Calculated properties

europium triiodide in Cmcm by r2SCAN+rVV10 -> net moment 1.54 μB per atom
V$_2$Zr$_3$Ge$_3$ in P6$_3$/mcm by DFT-r2SCAN -> net moment 0.00 μB per atom
Ti$_5$B$_2$Te in I4/mcm by DFT-r2SCAN -> net moment 0.08 μB per atom
ZrPrCl$_7$ in P2$_1$/c by r2SCAN+rVV10 (remark: 4f moments left out) -> net moment 0.00 μB per atom
Nb$_6$ScTl$_2$Cl$_{18}$ in R-3 by DFT-r2SCAN -> net moment 0.04 μB per atom
FeCo in Pmma by DFT-HSE06 (remark: not the ground state) -> net moment 2.31 μB per atom [expt.: Fe0.5Co0.5 (Pm-3m): saturation moment per atom = 2.42 μB (magnetization)]
ThCs$_2$Te$_3$ in C2/m by DFT-HSE06 -> net moment 0.00 μB per atom
MoZrSe$_4$ in C2/m by DFT (LDA) -> net moment 0.00 μB per atom
La6Co3Ge in P21/m by DFT-r2SCAN -> net moment 0.00 μB per atom
ZrSiTe in P4/nmm by rev-vdW-DF2 -> net moment 0.00 μB per atom
orthorhombic FeMnP in Pnma by DFT-r2SCAN -> net moment 1.33 μB per atom
YZr2Sn in P4/mmm by DFT-r2SCAN -> net moment 0.00 μB per atom
PbMnTeO$_6$(11-20) surface in P312, 7.7 Å film by DFT-PBEsol (remark: not the ground state) -> net moment 0.33 μB per atom
Ru$_3$FeSc$_4$ in Im-3m by WC -> net moment 0.21 μB per atom
Co$_3$Mo in I4/mmm, on the lattice of CrCo3 by DFT-r2SCAN -> net moment 0.48 μB per atom
Mn$_3$Mg$_3$Se$_4$Te$_2$ in P3m1, +1% biaxial strain in the (0001) plane by AM05+U (remark: not the ground state) -> net moment 1.25 μB per atom